Calculated properties

1. Zr2N2ClBr, V substituting for Zr (site 1 of 2) in a sheet, 1 in 8: PBE maximum local spin moment 0.807 Bohr magnetons
2. niobium(IV) bromide (NbBr<sub>4</sub>) [#12]: r2SCAN+D4 mass density 4.63 g/cm3, decomposition energy (negative if stable) -12 meV per atom; vs expt.: NbBr4 (phase not stated): density 4.72 g/cm³
3. CuLi<sub>2</sub>P [#216]: r2SCAN formation energy per atom -0.56 eV atom⁻¹
4. stannous sulfide (SnS) [#198]: r2SCAN electron effective mass 0.59 mₑ; vs expt.: SnS (orthorhombic, Pnma): electron mass 0.45 m_e (density-of-states)
5. Fe<sub>2</sub>NiLiO<sub>4</sub> [#2]: r2SCAN+U computed E<sub>g</sub> (direct) 0.83 eV
6. silver aluminium oxide (AgAlO<sub>2</sub>) [#33]: r2SCAN+rVV10 magnetization M 0.00 μB/atom
7. B<sub>4</sub>C<sub>3</sub> [#166]: PBEsol frequency of the lowest Γ-point optical mode (negative values denote imaginary frequencies) 86.11 cm⁻¹, lattice thermal conductivity at 300 K, averaged over x, y and z 42.06 W m⁻¹ K⁻¹, lattice thermal conductivity perpendicular to the c axis at 300 K 57.92 W m⁻¹ K⁻¹, κ<sub>L</sub>,c(300 K) 10.33 W m⁻¹ K⁻¹, directionally averaged lattice thermal conductivity at 300 K without isotope scattering 45.04 W m⁻¹ K⁻¹
8. BeFe<sub>2</sub>B<sub>2</sub> [#127]: PBE mass density 6.07 g/cm3, decomposition energy (negative if stable) -95 meV per atom, cohesive energy 5.63 eV atom⁻¹, DOS at E<sub>F</sub> 0.36 per eV per atom
9. Pb<sub>3</sub>KSbTe<sub>5</sub> [#160]: HSE06 computed E<sub>g</sub> (direct) 0.72 eV
10. Nb<sub>2</sub>CrO<sub>6</sub> [#136]: r2SCAN+U magnetization M 0.00 μB/atom
11. zinc-blende ZnSe [F-43m], at 3 GPa: PBEsol volume per atom 21.4 Å^3/atom; vs expt.: ZnSe (F-43m) at ambient pressure: volume 22.76 Å³/atom (diffraction)
12. bromine mononitrate (NO<sub>3</sub>Br) [#36]: r2SCAN+D4 magnetization M 0.00 μB/atom
13. Li<sub>5</sub>PO [#62]: HSE06 computed E<sub>g</sub> (direct) 2.61 eV
14. chromium antimony trisulfide (CrSbS<sub>3</sub>) [#156], two-dimensional crystal, number of layers: 3: rev-vdW-DF2 cleavage energy 0.33 J m⁻²
15. NbRbCl<sub>6</sub> [#148]: r2SCAN+rVV10 mass density 3.03 g/cm3, decomposition energy (negative if stable) 7 meV per atom, cohesive energy 3.75 eV atom⁻¹
16. sodium iodide (NaI) [#186]: PBE mass density 2.72 g/cm3, cohesive energy 2.43 eV atom⁻¹; vs expt.: NaI (Fm-3m): density 3.7 g/cm³ (293 K); NaI (NaCl structure, Fm-3m): cohesive energy 2.5 eV per atom
17. LuNiCu4 [F-43m]: PBEsol, quasi-harmonic to first order α<sub>L</sub> (directional mean, 300 K, PBEsol) 16.4 ppm/K, mean linear CTE (300–1000 K, PBEsol) 17.1 ppm/K, PBEsol Grüneisen parameter γ at 300 K 2.25, PBEsol thermal pressure coefficient at 300 K 6.78 MPa/K
18. TiHfN<sub>2</sub>Cl<sub>2</sub> [#10]: r2SCAN+rVV10 mass density 5.66 g/cm3, decomposition energy (negative if stable) 28 meV per atom, cohesive energy 5.98 eV atom⁻¹
19. AgAuTe4 [P2/c]: r2SCAN mass density 7.66 g/cm3, decomposition energy (negative if stable) -26 meV per atom, cohesive energy 2.65 eV atom⁻¹, DOS at E<sub>F</sub> 0.024 per eV per atom; vs expt.: density 8.16 g/cm³ (sylvanite)
20. LiSbF6 [R-3]: r2SCAN+rVV10 magnetization M 0.00 μB/atom
21. InGe2Se2Br3 [R3m]: r2SCAN+rVV10 electron effective mass 1.73 mₑ
22. PtGa2Se4 [P2/m]: r2SCAN+rVV10 magnetization M 0.00 μB/atom
23. CuCdP [#194]: PET-OMat-S (machine-learned potential) (remark: without LO-TO splitting) highest phonon wavenumber at q = 0 (without LO–TO splitting) 287 cm⁻¹
24. lead(II) titanate (PbTiO<sub>3</sub>) [#38]: HSE06 formation energy per atom -2.36 eV atom⁻¹; vs expt.: PbTiO3 (P4mm): formation enthalpy -1195 kJ/mol (298 K)